DFT results

Compound	Symmetry	System	Method	Remark	Result	lab value
SrZrO3	Pnma	-	r²SCAN	-	shear modulus G 89.7 GPa; E 227 GPa; Poisson's ratio σ 0.26; volumetric mass density 5.43 g cm⁻³; bulk modulus (K) 160 GPa; universal elastic anisotropy (AU) 0.03	Young's modulus 169.5 GPa (perovskite, ceramic, pressureless sintered, nanoindentation), Poisson's ratio 0.25, density 5.46 g/cm³ (orthorhombic-I perovskite, 298 K, theoretical density), bulk modulus 157 GPa (powder, quoted from McKnight et al. and Knight and Bull)
Cr1 Cu2 S4	I-42m	holes	r²SCAN + SOC	The undoped crystal's own electrons and holes change the coefficient by 10 μV/K or more up to 10¹⁹ per cm³ at 600 K and up to 10²⁰ at 900 K, and the second set's often at heavier doping and lower temperature too. Those values hang on the gap, and on giving electrons and holes the same relaxation time. r2SCAN usually makes a gap too narrow. HSE06 gives these bands a gap of 1.15 eV	thermoelectric power (TEP) at 600 K with doping of 1e+18 per cubic centimetre 251 μV/K; thermoelectric power (TEP) at 600 K with doping of 1e+19 per cubic centimetre 356 μV/K; thermoelectric power (TEP) at 600 K with doping of 1e+20 per cubic centimetre 271 μV/K; thermoelectric power (TEP) at 600 K with doping of 1e+21 per cubic centimetre 104 μV/K	-
C₄₀H₂₄S₂	P-1	-	r²SCAN+rVV10	-	bulk modulus K 12 GPa	-
charge-disproportionated calcium ferrate(IV)	-	-	r²SCAN+U	-	saturation magnetic polarisation Js 0.87 T; spin polarization of the density of states at the Fermi level 100 %	-
C2 O1 Ti6	P4₂/mnm	-	r²SCAN	-	line resistivity at 8 nm linewidth and 300 K (square cross-section, r2SCAN with any spin-orbit coupling correction) 37.7 μΩ·cm; Drude momentum relaxation time of electrons at 300 K in r2SCAN, with any spin-orbit coupling correction included 12.9 fs; phonon-limited resistivity at 77 K from the Ziman formula (r2SCAN, including any spin-orbit correction) 2.96 μΩ·cm; plasma frequency (r2SCAN, with any SOC correction) 3.09 eV; temperature coefficient of the phonon-limited resistivity at 300 K (r2SCAN, with any spin-orbit correction) 0.434 % per K; ρ_max/ρ_min over directions (r2SCAN, SOC-corrected where applicable) 1.84	-
orthorhombic barium metaniobate	C222₁	-	r²SCAN	-	one-dimensional rms displacement of Ba atoms at 298 K 0.098 Å; one-dimensional rms displacement of Nb atoms at 298 K 0.068 Å; one-dimensional rms displacement of O atoms at 298 K 0.088 Å	-
cubic BeS(110) with a hexagonal MnAs(10-11) overlayer	-	-	r²SCAN+rVV10	-	smallest cross-interface atomic separation 2.39 Å; interface dipole (ID) -0.90 eV	-
Ga1 Mg1 Pd1 Sc1	F-43m	-	r²SCAN	-	Re εr at 633 nm wavelength -4.7; imaginary part of the relative permittivity at 633 nm 7.6	-
Hf1 Li2 S3	C2/m	-	r²SCAN	-	E_coh with spin-orbit coupling 4.73 eV atom⁻¹	-
NaCuPuTeSe2	P21/m	-	r²SCAN+rVV10	-	minimum copper–selenium bond distance d_min 2.50 Å; minimum copper–tellurium bond distance d_min 2.62 Å; minimum plutonium–selenium bond distance d_min 2.81 Å; minimum sodium–selenium bond distance d_min 2.99 Å	-
Nb1 O4 Sb1	P-1	-	r²SCAN shifted to the HSE06 gap	-	optical absorption edge at 1 μm⁻¹ (direct transitions only) 3.54 eV; calculated offset of the absorption onset above the band gap 0.07 eV; optical absorption edge at 10 μm⁻¹ (direct transitions only) 4.11 eV; direct-transition absorption coefficient α(589 nm) 0.00 per μm; photovoltaic efficiency limit of a 0.5 μm film from direct optical transitions 1.1 %	-
MgGeAs2	I-42d	electrons	r²SCAN + SOC	-	thermoelectric power (TEP) at 300 K with doping of 1e+18 per cubic centimetre -218 μV/K; thermoelectric power (TEP) at 300 K with doping of 1e+19 per cubic centimetre -88 μV/K; thermoelectric power (TEP) at 300 K with doping of 1e+20 per cubic centimetre -110 μV/K; thermoelectric power (TEP) at 300 K with doping of 1e+21 per cubic centimetre -61 μV/K	-
As2 Ba3 S8	P-3m1	biaxially strained by +1.5% in the (0001) plane	mBJ	-	optical absorption threshold at 10 per micron 3.708 eV; reflectance at 589 nm 15.54 %; real refractive index (589 nm) 2.301; optical extinction coefficient at a wavelength of 589 nm 0.000; real refractive index (193 nm) 2.536; optical extinction coefficient at a wavelength of 193 nm 1.644	-
amorphous tantalum bismuth oxide (Ta₀.₆₁Bi₀.₃₉O₂.₁₁)	-	-	r²SCAN+rVV10	a learned potential made the glass	mean Born charge of Bi 4.39 e; mean Born charge of O -2.58 e; mean Born charge of Ta 6.14 e	-
Bi1 O5 Sr2 Tl1	Immm	-	HSE06	-	electron band mass 1.37 m_0	-
Au1 F5 Rh1	C2/c	-	r²SCAN	-	total magnetic moment per atom 0.14 Bohr magnetons per atom	-
pyrite-type PtAs₂(110) with an orthorhombic IrSi(010) overlayer	-	-	r²SCAN+rVV10	-	smallest cross-interface atomic separation 2.29 Å; interface dipole (ID) 0.15 eV	-
Ba3 In2 O16 P4	P2₁/c	conduction electrons	r²SCAN + SOC	-	maximum power factor per unit relaxation time (PF/τ) at 300 K 2.9 ×10¹⁰ W/(m K² s); maximum power factor per unit relaxation time (PF/τ) at 600 K 8.1 ×10¹⁰ W/(m K² s); maximum power factor per unit relaxation time (PF/τ) at 900 K 15 ×10¹⁰ W/(m K² s)	-
Bi2 La2 P1 Sc2	I4/mmm	-	r²SCAN+rVV10	-	resistivity × MFP, worst axis 29.1 ×10⁻¹⁶ Ω m²	-
Hf2 N3 Ti1	Immm	-	r²SCAN+rVV10	-	atomic volume 10.9 Å3/atom	-
Sr4PCl5	Immm	-	r²SCAN+rVV10	-	average Bader volume of Sr 19.4 Å3; average Bader volume of P 40.8 Å3; average Bader volume of Cl 34.7 Å3	-
Ca1 Cu2 F8	I422	-	r²SCAN + SOC	The undoped crystal's own electrons and holes change the coefficient by 10 μV/K or more up to 10¹⁸ per cm³ at 900 K, and the second set's often at heavier doping and lower temperature too. Those values hang on the gap, and on giving electrons and holes the same relaxation time. r2SCAN usually makes a gap too narrow. HSE06 gives these bands a gap of 3.84 eV; The holes are so heavy that they may hop rather than move in bands, which the calculation assumes	intrinsic σ/τ at 900 K 0.00027 ×10¹⁸ per Ω m s	-
NaLaI4	P2/m	-	r²SCAN+rVV10	-	electron band mass 2.30 m_0	-
Fm-3m Cu(100) on Cmc21 Ca3Ti2O7(100), fit 2	-	-	r²SCAN+rVV10	this method failed a lab check: work of separation	work of separation (WoS) 1.07 J/m²	-
As2 Ba1 O6	C2/c	(001)-oriented surface	r²SCAN	-	surface energy 0.54 J/m²	-
cubic Laves phase CaAl₂	-	-	r²SCAN-L	-	ΔEf -0.37 eV atom⁻¹	formation enthalpy -100 kJ/mol
Br1 H4 In1 Na2 O4	P4/nmm	-	GAM	doubtful	hole effective mass mh* harmonically averaged over directions 1.802 m_0	-
Ge1 Li1 Pd1 Sc1	F-43m	600 K	r²SCAN	-	median heat-carrier MFP 16 nm; thermal-conductivity-weighted median phonon group velocity 2.6 km/s; thermal-conductivity-weighted median phonon lifetime 4.9 ps	-
MgCdPdF6	P-31c	-	r²SCAN	-	E_above_hull 42 meV atom⁻¹; cohesive energy 3.89 eV atom⁻¹; volumetric mass density 5.00 g cm⁻³	-
B1 C1 Ru6 Sc2	Fm-3m	-	r²SCAN	-	Im ε_inter at ħω = 0.5 eV 67; Im ε_inter at ħω = 0.75 eV 29; Im ε_inter at ħω = 1 eV 19; Im ε_inter at ħω = 1.25 eV 13; Im ε_inter at ħω = 1.5 eV 14; Im ε_inter at ħω = 2 eV 14	-
Pd5CdAs	P4/mmm	-	r²SCAN	metallic, and in good metals electrons carry most of the heat	κe (Wiedemann–Franz, 300 K) 86 W/m-K; Pugh's ductility index (B/G) 2.98; longitudinal wave velocity 4.59 km/s; vt 2.21 km/s; mean sound speed 2.48 km/s; Debye temperature 293 K; lower limit of lattice thermal conductivity 0.78 W/m-K	-
Sc3 Zn5	Cmmm	-	PET-OMAD-S (machine-learned potential)	-	frequency of the lowest Γ-point optical mode (negative values denote imaginary frequencies) 35.54 cm^-1	-